| Crystal | Space group | Case | Method | Remark | Result |
|---|---|---|---|---|---|
| SrSi(AsO4)2 | C2/m | holes | r²SCAN + spin-orbit coupling | - | thermoelectric power at room temperature and a carrier density of 1e+18 cm⁻³ 680 uV/K; thermoelectric power at room temperature and a carrier density of 1e+19 cm⁻³ 482 uV/K; thermoelectric power at room temperature and a carrier density of 1e+20 cm⁻³ 286 uV/K; thermoelectric power at room temperature and a carrier density of 1e+21 cm⁻³ 105 uV/K |
| Sm-type dysprosium | - | - | r²SCAN | - | interband ε2 at 0.5 eV 50; interband ε2 at 0.75 eV 32; interband ε2 at 1 eV 29; interband ε2 at 1.25 eV 28; interband ε2 at 1.5 eV 26; interband ε2 at 2 eV 19 |
| CsFePO4·6H2O | Imm2 | - | r²SCAN+U shifted to the HSE06 gap | - | refractive index at 589 nm for light polarized along a 1.54; refractive index along the b axis at 589 nm 1.55; index of refraction for c-polarized light (589 nm) 1.55 |
| Y2Ni | C2/m | - | r²SCAN | - | elastic stiffness constant C11 69.9 GPa; elastic stiffness constant C12 41.8 GPa; elastic stiffness constant C13 24.7 GPa; elastic stiffness constant C22 93.8 GPa; elastic stiffness constant C23 49.5 GPa; elastic stiffness constant C33 90.3 GPa |
| Zn8TeSe7 | F-43m | Te antisite on the Zn site, 16e site (0.62, 0.62, 0.62) | r²SCAN with HSE06 band edges | further charges may be stable | number of unpaired electrons in the +2 charge state 0.00; number of unpaired electrons in the +1 charge state 1; number of unpaired electrons in the 0 charge state 0.00; number of unpaired electrons in the -1 charge state 1; number of unpaired electrons in the -2 charge state 0.00 |
| AgZr4S8 | R-3m | - | r²SCAN | - | lightness (L*) 64; a* coordinate in CIELAB color space -3; CIELAB b* (+ yellow, − blue) 0.00; chroma (C*ab) 3 |
| SrPt(PO4)2 | C2/c | - | r²SCAN + spin-orbit coupling | - | valence-band spin splitting 0.00 meV; spin-splitting coefficient αVB 0.00 eV Å; SOC-induced conduction-band spin splitting 0.00 meV; CB spin-splitting coefficient α 0.00 eV Å |
| lutetium chloride (LuCl3) | P6_3/mmc | - | HSE | - | theoretical lowest direct bandgap 4.77 eV; theoretical SOC-corrected band gap 4.77 eV |
| Mg2NiIr3Sn4 | P-4m2 | - | r²SCAN | - | mean Mg Bader volume 7.7 Å3; mean Ni Bader volume 15.5 Å3; mean Ir Bader volume 28.6 Å3; mean Sn Bader volume 20.6 Å3 |
| Y3SbAs2 | P-3m1 | - | r²SCAN+rVV10 | - | ε1 at 633 nm 11; absorptive part ε2 of the complex permittivity for 633 nm light 10 |
| PtVTe4 | C2/m | - | r²SCAN+rVV10 | - | μ_0M_s 0.12 T; spin polarization ratio at the Fermi level 23 % |
| layered perovskite distrontium ruthenate | I4/mmm | pH: 7 | a Pourbaix diagram (r²SCAN, with tabulated energies of ions and oxides) | - | Gibbs free energy relative to the stable Pourbaix phases at 1.23 V and pH 7 0.43 eV atom⁻¹; proportion of atoms other than O and H forming aqueous or gaseous species at 1.23 V and pH 7 67 %; volume ratio of oxygen-containing solid products to the parent phase at pH 7 and 1.23 V 0.3 |
| Ca2MgZn9 | R-3m | - | r²SCAN | - | plasma frequency 5.90 eV; RMS Fermi velocity 8.26 ×10⁵ m/s; ρλ 12.6 ×10⁻¹⁶ Ω m²; ħω_p,min 5.71 eV; maximum Drude plasma frequency 6.25 eV; ρ0λ along the best axis 11.3 ×10⁻¹⁶ Ω m² |
| Cs2CaZn2Se3S | Cm | - | GGA-PBEsol | - | static k value 10.5 |
| Hg(CF3SO3)2·2H2O | P-1 | - | r²SCAN+rVV10 | - | Hg 5d PDOS per atom integrated over occupied states 9.9; centre of gravity of the occupied Hg 5d states with respect to the top of the valence band -4.30 eV; H 1s PDOS per atom integrated over occupied states 0.3; centre of gravity of the occupied H 1s states with respect to the top of the valence band -7.26 eV; C 2p PDOS per atom integrated over occupied states 1.5; centre of gravity of the occupied C 2p states with respect to the top of the valence band -7.57 eV |
| lithium hexafluorotantalate (LiTaF6) | R-3 | Li self-interstitial, in the growth limit that most favours this defect | r²SCAN with HSE06 band edges | further charges may be stable | defect formation energy E^f for a mid-gap Fermi level -1.90 eV |
| Li8PtO6 | R-3 | absolute temperature 300 K | r²SCAN | - | size of cubic forces relative to harmonic forces in per cent for classical thermal motion 19; four-phonon share of heat-carrying phonon scattering in per cent 10; Wigner coherence term as a percentage of total κL 16 |
| WSe2/HgI2 heterobilayer | - | - | HSE06 with r²SCAN's spin-orbit shift | - | theoretical band gap Eg of HgI2 2.56 eV; theoretical band gap Eg of WSe2 1.72 eV |
| Nb11Mo | Cmmm | - | r²SCAN | - | shortest Nb–Mo distance 2.80 Å; shortest Nb–Nb bond length 2.82 Å |
| La3Y5O12 | P1 | - | HSE | - | theoretical Eg 5.03 eV |
| C6H5FN2 | P-1 | P = 3 GPa | r²SCAN+D3(BJ) | - | unit-cell edge length a 5.608 Å; b-axis lattice constant 6.522 Å; lattice parameter c 7.627 Å; ρ_calc 1.714 g/cm^3; average nearest-neighbor distance 1.124 Å; distance from nitrogen to the closest atom in its first coordination shell 1.152 Å |
| MgZn4S5 | R-3m | - | SevenNet-0 (machine-learned potential) | - | lowest q = 0 optical phonon frequency ν_opt (minus sign if imaginary) -28.11 cm^-1 |
| Sc11Cu4Al9 | Cmmm | (110) surface | r²SCAN | - | specific surface energy 1.52 J/m2 |
| K2Pb3(CO3)3F2 | P63/mmc | - | r²SCAN+rVV10 | - | energy above the hull (EAH) 2 meV/atom; cohesive energy of the solid 5.11 eV atom⁻¹; ρ_calc 5.51 g/cm^3; ΔEf with SOC -1.809 eV atom⁻¹ |
| SrUHfS6 | P-31c | - | r²SCAN+rVV10 | - | electric field gradient Vzz at Hf -6.48 ×10²¹ V/m²; Hf-site field-gradient asymmetry parameter 0.00; magnitude of CQ(Hf) 528 MHz; frequency of the uppermost Hf NQR line 113 MHz; electric field gradient Vzz at S 1.40 ×10²¹ V/m²; S-site field-gradient asymmetry parameter 0.59 |
| Cs2MoBr2Cl4 | I4/mmm | - | r²SCAN+U+rVV10 | - | mean Cs Bader volume 35.9 Å3; mean Mo Bader volume 12.7 Å3; mean Br Bader volume 35.8 Å3; mean Cl Bader volume 30.8 Å3 |
| SrSi6 | Cmcm | Al substituting for Si (site 2 of 3), 1 out of 36 | GGA-PBEsol | - | D(E) averaged from about 0.4 eV below to about 0.4 eV above EF 0.265 states/eV per atom |
| AgZnF6 | P-31c | - | r²SCAN | - | energy offset ΔE to the next same-spin valence band 0.03 eV |
| SmScP2 | R-3m | on the lattice of LaScP2 | PBEsol+SOC | - | D(E) averaged from about 0.2 eV below to about 0.2 eV above EF 2.512 states/eV per atom; maximum atom-resolved spin moment 5.181 μ_B; maximum on-site orbital magnetic moment (absolute value) 2.205 μ_B |
| Cs2CeAsS3Cl2 | Pnma | - | r²SCAN+rVV10 | - | total magnetic moment per atom 0.11 Bohr magnetons per atom |
| C13H7ClF3NO2S | P-1 | - | r²SCAN+rVV10 | - | splitting of the top two valence bands 0.14 eV |
| Ni3VSeS3 | R3m | - | r²SCAN | - | magnitude of CQ(V) 0.761 MHz; frequency of the uppermost V NQR line 0.163 MHz; electric field gradient Vzz at Se -10.6 ×10²¹ V/m²; Se-site field-gradient asymmetry parameter 0.00; electric field gradient Vzz at S -5.39 ×10²¹ V/m²; S-site field-gradient asymmetry parameter 0.01 |